Values from experiment

composition	conventional cell volume (lab-measured)
Pb2CuCl2(OH)4 (diaboleite, P4mm, Z = 1, single crystal, Weissenberg and Laue X-ray)	186.6 Å³, or 14.35 Å³ per atom
Ce6Si4S17 (P-1, 54 atoms per cell, diffraction)	1264 Å³, or 23.41 Å³ per atom